{"formula": "Rb₂Na₄P₆O₁₈·6H₂O", "sg": "P1̄, triclinic", "xc": "DFT-r2SCAN", "electron density of states mass [m_e]": 0.52, "effective density of conduction states at 300 K [per cm³]": 9.5e+18, "distance to the next conduction band [eV]": 1.82, "hole mass [m_e]": 34, "hole density of states mass [m_e]": 19, "effective density of valence states at 300 K [per cm³]": 2.1e+21}
{"formula": "TcAg₂O₂F₄", "sg": "C2/m, monoclinic", "xc": "r2SCAN shifted to the HSE06 gap", "theoretical onset above band gap [eV]": 0.26, "onset of direct absorption at 10 per μm [eV]": 2.19, "direct absorption at 589 nm [per μm]": 0.00, "efficiency of an ideal solar cell 0.5 μm thick by direct absorption [%]": 17.2}
{"formula": "SnZnRuTi", "sg": "I4̄m2, tetragonal", "xc": "LAK", "theoretical smallest direct gap [eV]": 0.718}
{"formula": "BSiSbN4", "sg": "R3", "xc": "DFT-r2SCAN", "hole mass (harmonic mean over directions) [m_e]": 1.547}
{"formula": "SrGe₂VO₇", "sg": "C2, monoclinic", "xc": "r2SCAN+U shifted to the HSE06 gap", "refractive index at long wavelengths": 1.93, "electronic permittivity": 3.71, "refractive index at 589 nm": 1.98, "birefringence at long wavelengths": 0.102, "birefringence at 589 nm": 0.122, "Abbe number": 23}
{"formula": "LaGeN₂F", "sg": "Cmcm, orthorhombic", "case": "[100] axis strained by -2.4%, remaining dimensions unchanged", "xc": "PET-OMat-S (machine-learned potential)", "energy relative to the unstrained cell [meV/atom]": 3.814, "uniaxial stress, positive in tension [GPa]": -3.093}
{"formula": "SnO2", "sg": "Pnma", "observed": "SnO2 (P42/mnm): band gap = 3.6 eV (300 K, optical)", "xc": "GW (G0W0@PBEsol)", "theoretical smallest direct gap [eV]": 2.733}
{"formula": "Cd3ZnSe4", "sg": "P-43m", "case": "Se on Zn's site", "xc": "r2SCAN+rVV10 with HSE06 band edges", "remark": "further charges may be stable", "transition level above valence band (+2/+1) [eV]": 0.19, "transition level below conduction band (+2/+1) [eV]": 1.51, "transition level above valence band (+1/0) [eV]": 0.48, "transition level below conduction band (+1/0) [eV]": 1.22, "transition level above valence band (0/-2) [eV]": 1.55, "transition level below conduction band (0/-2) [eV]": 0.15}
{"formula": "SnMnCuS₄", "sg": "Imma, orthorhombic", "case": "at 600 kelvin", "xc": "DFT-r2SCAN", "remark": "metallic, and in good metals electrons carry most of the heat; the lattice part leaves out scattering by electrons, so may be too high", "lattice thermal conductivity (a) [W/(m K)]": 2.5, "lattice thermal conductivity (b) [W/(m K)]": 2.9, "lattice thermal conductivity (c) [W/(m K)]": 2.5}
{"formula": "NaFeO2", "sg": "P3121", "observed": "NaFeO2 (orthorhombic, Pna21): formation enthalpy = -698.3 kJ/mol (298 K)", "xc": "DFT-HSE06", "formation energy [eV/atom]": -1.75}
{"formula": "Pt₂Y₅Ge₅", "sg": "C2/m, monoclinic", "xc": "DFT-r2SCAN", "nearest neighbours (Pt–Ge) [Å]": 2.53, "nearest neighbours (Ge–Ge) [Å]": 2.83, "nearest neighbours (Y–Ge) [Å]": 2.93, "nearest neighbours (Y–Pt) [Å]": 3.00}
{"formula": "YZrFe6B4", "sg": "Pmmm", "xc": "DFT-r2SCAN", "mean Bader basin volume (Y) [Å³]": 13.1, "mean Bader basin volume (Zr) [Å³]": 12.8, "mean Bader basin volume (Fe) [Å³]": 11.4, "mean Bader basin volume (B) [Å³]": 9.7}
{"formula": "Be₂CaAs₂", "sg": "P3̄m1, trigonal", "case": "free holes", "xc": "HSE06+SOC", "Seebeck coefficient at 300 K (doping 1e+18 per cm³) [μV/K]": 327, "Seebeck coefficient at 300 K (doping 1e+19 per cm³) [μV/K]": 155, "Seebeck coefficient at 300 K (doping 1e+20 per cm³) [μV/K]": 69}
{"formula": "SnBiTe₂", "sg": "Cmcm, orthorhombic", "xc": "r2SCAN+rVV10", "permittivity at 633 nm (ε1)": -8.0, "permittivity at 633 nm (ε2)": 37}
{"formula": "AgIn5", "sg": "I4/mcm", "case": "Sn substituting for In (9-fold site), 1 in 20", "xc": "DFT-r2SCAN", "lattice constant a [Å]": 7.179, "lattice constant c [Å]": 11.66, "mean distance from the doped site to its 9 nearest neighbours [Å]": 3.199, "change in volume per atom [%]": -0.035}
{"formula": "half-Heusler BiNiDy", "xc": "DFT-r2SCAN", "electron Frohlich coupling": 0.152, "electron polaron binding [meV]": 3.3, "hole Frohlich coupling": 0.085, "hole polaron binding [meV]": 1.9, "hole polaron mass [m_e]": 0.29, "mean longitudinal polar phonon [meV]": 22}